Calculated properties

We ran r²SCAN+U on VP4O12 (P21) and found that its bulk modulus divided by modulus of rigidity is 1.24, its compressional wave velocity is 4.99 km/s, its transverse sound velocity is 3.11 km/s, its average speed of sound is 3.43 km/s, its T_Debye is 419 K and its theoretical minimum κL is 1.0 W m⁻¹ K⁻¹. We ran r2SCAN meta-GGA on AgF (P63/mmc) and found that its bulk modulus divided by modulus of rigidity is 6.14, its compressional wave velocity is 3.44 km/s, its transverse sound velocity is 1.26 km/s, its average speed of sound is 1.43 km/s, its T_Debye is 176 K and its theoretical minimum κL is 0.57 W m⁻¹ K⁻¹. When Pt3AuSb8 (R-3) is calculated with r2SCAN meta-GGA (remark: metallic, and in good metals electrons carry most of the heat), the bulk modulus divided by modulus of rigidity is 1.91, the compressional wave velocity is 4.17 km/s, the transverse sound velocity is 2.31 km/s, the average speed of sound is 2.58 km/s, the T_Debye is 268 K and the theoretical minimum κL is 0.60 W m⁻¹ K⁻¹. When MgNi6Si6 (P6/mmm) is calculated with r2SCAN meta-GGA (remark: metallic, and in good metals electrons carry most of the heat), the bulk modulus divided by modulus of rigidity is 2.07, the compressional wave velocity is 7.15 km/s, the transverse sound velocity is 3.87 km/s, the average speed of sound is 4.32 km/s, the T_Debye is 563 K and the theoretical minimum κL is 1.6 W m⁻¹ K⁻¹. We ran r2SCAN meta-GGA on AuInCr4S8 (F-43m) and found that its bulk modulus divided by modulus of rigidity is 2.53, its compressional wave velocity is 5.43 km/s, its transverse sound velocity is 2.76 km/s, its average speed of sound is 3.09 km/s, its T_Debye is 345 K and its theoretical minimum κL is 0.85 W m⁻¹ K⁻¹. We ran r2SCAN meta-GGA on TmNi4Au (F-43m) (remark: metallic, and in good metals electrons carry most of the heat) and found that its bulk modulus divided by modulus of rigidity is 2.18, its compressional wave velocity is 4.69 km/s, its transverse sound velocity is 2.50 km/s, its average speed of sound is 2.80 km/s, its T_Debye is 350 K and its theoretical minimum κL is 0.95 W m⁻¹ K⁻¹. When Zr6RhGe2 (P-62m) is calculated with r2SCAN meta-GGA (remark: metallic, and in good metals electrons carry most of the heat), the bulk modulus divided by modulus of rigidity is 2.61, the compressional wave velocity is 5.08 km/s, the transverse sound velocity is 2.56 km/s, the average speed of sound is 2.87 km/s, the T_Debye is 314 K and the theoretical minimum κL is 0.77 W m⁻¹ K⁻¹. We ran r2SCAN meta-GGA on Mg5MoRh6 (Immm) (remark: metallic, and in good metals electrons carry most of the heat) and found that its bulk modulus divided by modulus of rigidity is 1.96, its compressional wave velocity is 5.55 km/s, its transverse sound velocity is 3.06 km/s, its average speed of sound is 3.41 km/s, its T_Debye is 414 K and its theoretical minimum κL is 1.1 W m⁻¹ K⁻¹. We ran r²SCAN+rVV10 on Sr2HfS4 (Pbam) and found that its bulk modulus divided by modulus of rigidity is 1.83, its compressional wave velocity is 4.74 km/s, its transverse sound velocity is 2.67 km/s, its average speed of sound is 2.97 km/s, its T_Debye is 304 K and its theoretical minimum κL is 0.66 W m⁻¹ K⁻¹. When Ba3RhAu (P21/m) is calculated with r2SCAN meta-GGA (remark: metallic, and in good metals electrons carry most of the heat), the bulk modulus divided by modulus of rigidity is 2.32, the compressional wave velocity is 2.13 km/s, the transverse sound velocity is 1.11 km/s, the average speed of sound is 1.24 km/s, the T_Debye is 111 K and the theoretical minimum κL is 0.22 W m⁻¹ K⁻¹. When Mn4Ga11 (P-1) is calculated with r2SCAN meta-GGA (remark: metallic, and in good metals electrons carry most of the heat), the bulk modulus divided by modulus of rigidity is 1.81, the compressional wave velocity is 4.22 km/s, the transverse sound velocity is 2.38 km/s, the average speed of sound is 2.65 km/s, the T_Debye is 317 K and the theoretical minimum κL is 0.81 W m⁻¹ K⁻¹. When TiAuIn (F-43m) is calculated with r2SCAN meta-GGA, the bulk modulus divided by modulus of rigidity is 2.51, the compressional wave velocity is 4.34 km/s, the transverse sound velocity is 2.21 km/s, the average speed of sound is 2.48 km/s, the T_Debye is 269 K and the theoretical minimum κL is 0.65 W m⁻¹ K⁻¹. We ran r2SCAN meta-GGA on NdMg2Ni9 (R-3m) (remark: metallic, and in good metals electrons carry most of the heat) and found that its bulk modulus divided by modulus of rigidity is 2.10, its compressional wave velocity is 5.60 km/s, its transverse sound velocity is 3.02 km/s, its average speed of sound is 3.37 km/s, its T_Debye is 424 K and its theoretical minimum κL is 1.2 W m⁻¹ K⁻¹. We ran r2SCAN meta-GGA on LaCo2Al9 (P6/mmm) (remark: metallic, and in good metals electrons carry most of the heat) and found that its bulk modulus divided by modulus of rigidity is 1.68, its compressional wave velocity is 6.66 km/s, its transverse sound velocity is 3.84 km/s, its average speed of sound is 4.26 km/s, its T_Debye is 493 K and its theoretical minimum κL is 1.2 W m⁻¹ K⁻¹. When URu3B2 (P6/mmm) is calculated with r2SCAN meta-GGA (remark: metallic, and in good metals electrons carry most of the heat), the bulk modulus divided by modulus of rigidity is 1.75, the compressional wave velocity is 6.05 km/s, the transverse sound velocity is 3.44 km/s, the average speed of sound is 3.83 km/s, the T_Debye is 486 K and the theoretical minimum κL is 1.3 W m⁻¹ K⁻¹. In the lab, URu3B2 (P6/mmm) shows a Debye temperature of 249 K (calorimetric, T^3 term of low-temperature specific heat). When AgBi6O4(AsO4)4 (P-1) is calculated with r2SCAN meta-GGA, the bulk modulus divided by modulus of rigidity is 1.89, the compressional wave velocity is 3.73 km/s, the transverse sound velocity is 2.08 km/s, the average speed of sound is 2.32 km/s, the T_Debye is 283 K and the theoretical minimum κL is 0.74 W m⁻¹ K⁻¹. When BiIn3Te4 (Immm) is calculated with r²SCAN+rVV10 (remark: metallic, and in good metals electrons carry most of the heat), the bulk modulus divided by modulus of rigidity is 3.27, the compressional wave velocity is 3.04 km/s, the transverse sound velocity is 1.42 km/s, the average speed of sound is 1.59 km/s, the T_Debye is 151 K and the theoretical minimum κL is 0.33 W m⁻¹ K⁻¹. When HfZr2S6 (C2/m) is calculated with r²SCAN+rVV10, the bulk modulus divided by modulus of rigidity is 1.45, the compressional wave velocity is 4.02 km/s, the transverse sound velocity is 2.41 km/s, the average speed of sound is 2.67 km/s, the T_Debye is 280 K and the theoretical minimum κL is 0.61 W m⁻¹ K⁻¹. When Ca2Ag (I4/mcm) is calculated with r2SCAN meta-GGA (remark: metallic, and in good metals electrons carry most of the heat), the bulk modulus divided by modulus of rigidity is 2.44, the compressional wave velocity is 3.73 km/s, the transverse sound velocity is 1.92 km/s, the average speed of sound is 2.15 km/s, the T_Debye is 204 K and the theoretical minimum κL is 0.43 W m⁻¹ K⁻¹. When Ti2IrPdCu2Ga2 (P-4m2) is calculated with r2SCAN meta-GGA (remark: metallic, and in good metals electrons carry most of the heat), the bulk modulus divided by modulus of rigidity is 5.57, the compressional wave velocity is 4.74 km/s, the transverse sound velocity is 1.80 km/s, the average speed of sound is 2.04 km/s, the T_Debye is 252 K and the theoretical minimum κL is 0.80 W m⁻¹ K⁻¹. When Cu2O(SeO3) (P21/c) is calculated with r2SCAN meta-GGA, the bulk modulus divided by modulus of rigidity is 2.03, the compressional wave velocity is 4.42 km/s, the transverse sound velocity is 2.41 km/s, the average speed of sound is 2.69 km/s, the T_Debye is 344 K and the theoretical minimum κL is 0.95 W m⁻¹ K⁻¹. We ran r²SCAN+rVV10 on CsGaSe2-mC64 (C2/c) and found that its bulk modulus divided by modulus of rigidity is 2.09, its compressional wave velocity is 3.09 km/s, its transverse sound velocity is 1.67 km/s, its average speed of sound is 1.87 km/s, its T_Debye is 176 K and its theoretical minimum κL is 0.36 W m⁻¹ K⁻¹. We ran r2SCAN meta-GGA on NbCuGaAl (Pmmm) (remark: metallic, and in good metals electrons carry most of the heat) and found that its bulk modulus divided by modulus of rigidity is 1.65, its compressional wave velocity is 6.18 km/s, its transverse sound velocity is 3.58 km/s, its average speed of sound is 3.97 km/s, its T_Debye is 483 K and its theoretical minimum κL is 1.2 W m⁻¹ K⁻¹. We ran r2SCAN meta-GGA on MgRh2Ga5 (Immm) (remark: metallic, and in good metals electrons carry most of the heat) and found that its bulk modulus divided by modulus of rigidity is 2.67, its compressional wave velocity is 4.30 km/s, its transverse sound velocity is 2.15 km/s, its average speed of sound is 2.41 km/s, its T_Debye is 285 K and its theoretical minimum κL is 0.76 W m⁻¹ K⁻¹.